For W, the electron affinity is 0.82 eV. The electron affinity of the Bi atom is 0.94 eV. The electron affinity of La is 0.56 eV. Ir's electron affinity is 1.56 eV. Cd has no positive electron affinity: its atomic anion is unbound. The electron affinity of Pb is 0.36 eV.